Computed values

Ba3P14 [P2_1/c] was studied in r²SCAN, where its total magnetic moment per atom equals 0.00 Bohr magnetons per atom.
antimony telluroiodide (SbTeI) [C2/m] was studied in MS2, where its E_f equals -0.22 eV/atom. Experiment gives it a formation enthalpy of -55.9 kJ/mol (at 298 K, by electromotive force measurements).
Within HSEsol, Cs2Li2SeS [Pmma] is found to have a total magnetic moment per atom of 0.00 Bohr magnetons per atom.
PbFCl-type PrOCl [P4/nmm] (at 600 K) was studied in r²SCAN, where its median phonon group velocity (heat-carrying modes, κ_max direction) equals 2.1 km/s and its τ_median of heat carriers along the axis of largest κ equals 2.0 ps.
P-type transport in Ca2Ba2P2O [I4/mmm] was studied in HSE06+SOC, where its Seebeck coefficient α for a doping density of 1e+18/cm³ at 900 K equals 608 μV K⁻¹, its Seebeck coefficient α for a doping density of 1e+19/cm³ at 900 K equals 418 μV K⁻¹, its Seebeck coefficient α for a doping density of 1e+20/cm³ at 900 K equals 235 μV K⁻¹ and its Seebeck coefficient α for a doping density of 1e+21/cm³ at 900 K equals 115 μV K⁻¹.
Within r²SCAN, the (100) surface of La3Ni2Ge4 [C2/m] (ending in Ge over Ni) is found to have a vacuum work function of 4.27 eV.
Within r²SCAN, HfYF7 [P2_1] is found to have an atomic volume of 15.3 Å3/atom.
the Pnma BeAl2O4(100)/Pnma BiCuS2(001) interface was studied in r2SCAN+rVV10 with HSE06 band edges, where its barrier height for holes going from the film to the substrate equals -1.23 eV and its barrier height for electrons going from the substrate to the film equals 5.98 eV.